When Tl₂CdO₂ (I4/mmm, #139) is calculated with HSE06, the calculated band gap is 1.13 eV.
We ran r²SCAN+rVV10 on ordered PbTe₀.₅Se₀.₅ (R3̄m, #166) and found that its calculated band gap is 0.80 eV. In experiments on PbTe0.5Se0.5 (alloy, Fm-3m), the band gap is 0.3 eV (300 K, optical gap).